Calculated properties

rhombohedral Co4 Y1 Zn1 Zr2 (R-3m, No. 166) / PBEsol+DMFT / linear specific heat coefficient γ: 34.112 mJ/(mol K²)
epsilon-dititanium nitride (Ti2N) / PBEsol+DMFT / linear specific heat coefficient γ: 4.545 mJ/(mol K²)
monoclinic Ag2 Al3 Zn3 (C2/m, No. 12) / r²SCAN / formation energy relative to the convex hull: 74 meV atom⁻¹ / atomisation energy per atom: 2.57 eV per atom / density of states at the Fermi level: 0.26 per eV per atom / bare Sommerfeld coefficient: 4.88 mJ/(mol K²) / theoretical density: 6.40 g/cm3
CaBi4O9 (P2/c) / r²SCAN / S_vib(50 K): 39 J/(mol K) / S_vib(100 K): 111 J/(mol K) / S_vib(200 K): 245 J/(mol K) / S_vib(298 K): 351 J/(mol K) / S_vib(600 K): 571 J/(mol K) / S_vib(1000 K): 743 J/(mol K)
Ca2Pd3Au3 (Pmmm) / r²SCAN / formation energy relative to the convex hull: 8 meV atom⁻¹ / atomisation energy per atom: 3.99 eV per atom / density of states at the Fermi level: 0.16 per eV per atom / bare Sommerfeld coefficient: 3.04 mJ/(mol K²) / theoretical density: 11.46 g/cm3 / DFT+SOC formation energy: -0.647 eV per atom
RbAuPuTe3 (Cmcm) / r2SCAN+rVV10 / formation energy relative to the convex hull: 1 meV atom⁻¹ / atomisation energy per atom: 3.64 eV per atom / density of states at the Fermi level: 0.27 per eV per atom / bare Sommerfeld coefficient: 3.84 mJ/(mol K²) / theoretical density: 7.60 g/cm3 / DFT+SOC formation energy: -0.993 eV per atom
tetragonal Ni1 Ru2 W1 (P4/mmm, No. 123) / PBEsol+DMFT / linear specific heat coefficient γ: 6.556 mJ/(mol K²)
orthorhombic Hf1 S1 Ti2 (Cmcm, No. 63) / r²SCAN / formation energy relative to the convex hull: 0.0 meV atom⁻¹ / atomisation energy per atom: 5.60 eV per atom / density of states at the Fermi level: 0.60 per eV per atom / bare Sommerfeld coefficient: 5.64 mJ/(mol K²) / theoretical density: 7.90 g/cm3 / DFT+SOC formation energy: -0.932 eV per atom
LuGaO3 (P63cm) / r2SCAN, harmonic, at constant volume / molar heat capacity at constant volume at 298 K (harmonic, r²SCAN): 96.5 J/(mol K)
monoclinic hafnium(IV) oxide (HfO2) (P21/c, No. 14), at 2 GPa / r²SCAN / lowest q = 0 optical phonon frequency ν_opt (minus sign if imaginary): 123.4 cm⁻¹ / average linear CTE at 300 K: 5.336 ×10⁻⁶ K⁻¹ / overall Grueneisen parameter (T = 300 K): 1.113 / Cp at 300 K: 55.98 J/(mol K) / S_298.15: 53.52 J/(mol K) [measured: HfO2 (P21/c) at ambient pressure: heat capacity = 60.3 J/(mol K) (298.15 K, evaluated compilation); HfO2 (monoclinic, P21/c) at ambient pressure: linear thermal expansion coefficient = 5.8 10⁻⁶/K (ceramic, mean up to the upper temperature), standard entropy = 14.18 cal/(mol K) (298 K)]
hexagonal vanadium diboride (VB2), element: V / a learned potential, harmonic, on a structure that the potential relaxed and DFT didn't / ω_upper/ω_lower of the lowest phonon gap (MLIP, 1 if none): 1.41 / zero-point vibrational energy (ZPVE) from a machine-learning interatomic potential: 101.2 meV atom⁻¹ / vibrational entropy at 298 K from a machine-learning potential: 30.6 J/(mol K) / vanadium phonon band centre from a machine-learned interatomic potential: 284 cm⁻¹ / MLIP-predicted per-axis RMS thermal displacement of V atoms at 298 K: 0.048 Å [measured: standard entropy = 7.2 cal/(mol K) (298 K)]
monoclinic Pd1 Se4 U1 (P2/m, No. 10) / r2SCAN+rVV10 / formation energy relative to the convex hull: 91 meV atom⁻¹ / atomisation energy per atom: 4.39 eV per atom / density of states at the Fermi level: 0.44 per eV per atom / bare Sommerfeld coefficient: 6.18 mJ/(mol K²) / theoretical density: 7.46 g/cm3 / DFT+SOC formation energy: -0.858 eV per atom
YZr2Cu4Si4 (Immm) / r²SCAN / formation energy relative to the convex hull: 42 meV atom⁻¹ / atomisation energy per atom: 5.16 eV per atom / density of states at the Fermi level: 0.41 per eV per atom / bare Sommerfeld coefficient: 10.7 mJ/(mol K²) / theoretical density: 6.23 g/cm3
orthorhombic Ni4 Sc2 Si4 Ti1 (Immm, No. 71) / r²SCAN / formation energy relative to the convex hull: 45 meV atom⁻¹ / atomisation energy per atom: 5.35 eV per atom / density of states at the Fermi level: 0.57 per eV per atom / bare Sommerfeld coefficient: 14.9 mJ/(mol K²) / theoretical density: 5.36 g/cm3
Ga1 Ir1 V1, (10-10) slab, about 12 Å thick (on the ordered crystal's own axes), with Al for the outermost Ga / PBEsol+DMFT / linear specific heat coefficient γ: 9.015 mJ/(mol K²)
tetragonal Mg1 Sc1 Y1 (I4mm, No. 107) / r²SCAN / formation energy relative to the convex hull: 47 meV atom⁻¹ / atomisation energy per atom: 3.31 eV per atom / density of states at the Fermi level: 0.72 per eV per atom / bare Sommerfeld coefficient: 5.13 mJ/(mol K²) / theoretical density: 3.25 g/cm3